Simulation summary

Q: What does PET-OMAD, anharmonic (SCPH), static frequency at 300 K (on a structure that the potential relaxed and DFT didn't) give for O2 Rb1 Tl1 (space group No. 166) (temperature: 300)?
A: The static frequency of the lowest-lying zone-centre optic mode at 300 K by SCPH with a machine-learning interatomic potential is 69 1/cm.

Task: estimate the GW (G0W0@PBE) result for rutile GeO2 (space group P42/mnm) (+4.5% biaxial strain in the (100) plane).
Answer: calculated band gap Eg 2.6 eV
Experimentally, unstrained GeO2 (rutile, P42/mnm) has a band gap of 4.68 eV.

Task: estimate the r2SCAN result for Na2 Pb2 Sr1 Te4 (space group No. 166) (remark: without LO-TO splitting).
Answer: highest optical phonon frequency at Γ 183 1/cm

Task: estimate the PBE result for O8 Ti1 Zr3 (space group No. 21).
Answer: volume per atom 14 Å³ per atom

Q: What does r²SCAN+rVV10 give for defect chalcopyrite MnGa2Se4?
A: The maximum magnetic moment on an individual atom is 4.28 μB and the volume magnetization μ0M is 0.00 T.
Experiment gives it an ordered moment of 4.8 μB (for Mn, neutron powder diffraction at 4.2 and 3 K).

Q: What does r2SCAN give for Br2 Fr2 I4 Po1 (space group No. 139)?
A: The magnetization M is 0.0 μB/atom.

Task: estimate the HSE06 result for RbBaBi (space group Pnma).
Answer: volume per atom 46 Å³ per atom

Q: What does PET-OMat-S (machine-learned potential) give for gamma′-AlCo3?
A: The bulk modulus K is 171 GPa.

Q: What does r2SCAN give for S2 Sr1 Y1 (space group No. 166)?
A: The enthalpy of formation is -2.4 eV/atom.

Q: What does PBEsol give for hcp Y (at 2 GPa) (remark: without LO-TO splitting)?
A: The highest optical phonon frequency at Γ is 158 1/cm.

Task: estimate the r²SCAN, from the Fermi surface result for Zr2SnC MAX phase.
Answer: mean intraband plasma frequency 4.81 eV

Q: What does HSE06@PBE give for Ba1 O4 W1 (space group No. 88) (on the lattice of PbWO4)?
A: The calculated smallest direct gap is 6.455 eV.

Task: estimate the HSE06 result for AgLuAu2F6 (space group P-1).
Answer: calculated direct band gap 2.51 eV

Task: estimate the WC result for Se1 Zn1 (+1% biaxial strain in the (110) plane).
Answer: volume per atom 23 Å³ per atom
When unstrained Se1 Zn1 (F-43m) is measured, the volume is 22.55 Å³/atom (diffraction).

Task: estimate the r²SCAN+rVV10 result for Mg2MnAl2N5 (space group C2).
Answer: ρ 3.38 g/cm³, formation energy with respect to competing phases 161 meV per atom and E_coh 4.90 eV/atom

Q: What does HSE06 give for Ga2 Se4 Zn1 (space group No. 111)?
A: The calculated direct band gap is 2.24 eV.
In the lab, Ga2 Se4 Zn1 (defective stannite, I-42m) shows a band gap of 2.32 eV (single crystal, 298 K, optical absorption).